1. zincblende gallium nitride (space group F-43m, No. 216): BLYP formation enthalpy -0.34 eV per atom [measured: GaN (P63mc): formation enthalpy = -160 kJ/mol (298 K, thermochemical tables)]
2. ScCuSb2 (space group P4/nmm, No. 129): r2SCAN meta-GGA formation enthalpy -0.50 eV per atom
3. Cu3NbSeTe3 (space group R3m): HSE06 hybrid DFT formation enthalpy -0.49 eV per atom
4. Sc6RuZn3 (space group P21/m, No. 11): r2SCAN meta-GGA formation enthalpy -0.37 eV per atom
5. CoNiIr (space group C2/m, No. 12): r2SCAN meta-GGA formation enthalpy 0.04 eV per atom
6. In3Ga3As4Bi2 (space group P3m1): DFT-LDA (remark: doubtful: it includes the strain energy of another functional's geometry) formation enthalpy -0.09 eV per atom
7. Ca3Pd5Zn6 (space group Pmmn, No. 59): r2SCAN meta-GGA formation enthalpy -0.59 eV per atom
8. C15H14N2OS (space group P-1, No. 2): r2SCAN+rVV10 formation enthalpy -0.07 eV per atom
9. silver aluminate (space group I-42d, No. 122): r2SCAN meta-GGA formation enthalpy -2.15 eV per atom
10. CsYHgSe3 (space group Cmcm): r2SCAN0 formation enthalpy -1.56 eV per atom
11. CoVO3 (space group P-1, No. 2): r2SCAN+U formation enthalpy -2.00 eV per atom
12. Pb8Te3SeH8 (space group C2/m, No. 12): r2SCAN meta-GGA (remark: doubtful: it includes the strain energy of another functional's geometry) formation enthalpy 0.09 eV per atom
13. indium tantalate (space group P21/c, No. 14): DFT (PBEsol) formation enthalpy -2.38 eV per atom
14. Nb2AlB6 (space group P6/mmm): r2SCAN meta-GGA formation enthalpy -0.51 eV per atom
15. K3AuSn4 (space group Pmmn, No. 59): r2SCAN meta-GGA formation enthalpy -0.39 eV per atom
16. Nb2MoNi (space group Fm-3m, No. 225): PET-OMat-S (machine-learned potential) formation enthalpy -0.01 eV per atom
17. Nb3Ga (space group P4/mmm): r2SCAN meta-GGA formation enthalpy -0.21 eV per atom
18. Pd7Sn7Pb (space group Pm, No. 6): PET-MAD-S 1.6 (machine-learned potential) formation enthalpy -0.43 eV per atom
19. molybdenum dichloride dioxide (space group C2/m, No. 12): r2SCAN meta-GGA formation enthalpy -1.63 eV per atom [measured: MoO2Cl2 (phase not stated): formation enthalpy = -717.1 kJ/mol (298 K)]
20. Ba2Pt4In3Sn (space group P-4m2): r2SCAN meta-GGA formation enthalpy -0.81 eV per atom
21. BaRh2Zn3 (space group P6/mmm, No. 191): HSE06 hybrid DFT formation enthalpy -0.46 eV per atom
22. ZnScCrO4 (space group Imma, No. 74): r2SCAN+U formation enthalpy -2.75 eV per atom
23. InAlPBi (space group P-4m2, No. 115): SG4 formation enthalpy 0.02 eV per atom
24. Mo2Ru7Co (space group P3m1, No. 156): PET-OMat-S (machine-learned potential) formation enthalpy 0.06 eV per atom
25. CsSnI2Cl (space group Cm, No. 8): r2SCAN+rVV10 formation enthalpy -1.25 eV per atom
26. CaCo3B2 (space group P6/mmm, No. 191): r2SCAN meta-GGA formation enthalpy -0.21 eV per atom
27. Ni2IrPd (space group P4/mmm): r2SCAN meta-GGA formation enthalpy 0.04 eV per atom
28. Cu2Te3 (space group C2/m, No. 12): optB86b-vdW formation enthalpy 0.00 eV per atom
29. Y4CoIn (space group C2/c, No. 15): r2SCAN meta-GGA formation enthalpy -0.25 eV per atom
30. Li3Mg4Al3 (space group P63/mmc, No. 194): r2SCAN meta-GGA formation enthalpy -0.05 eV per atom
31. CaSn(BO3)2 (space group R-3, No. 148): r2SCAN meta-GGA formation enthalpy -2.63 eV per atom
32. ScMgInSn (space group Pmmm, No. 47): r2SCAN meta-GGA formation enthalpy -0.42 eV per atom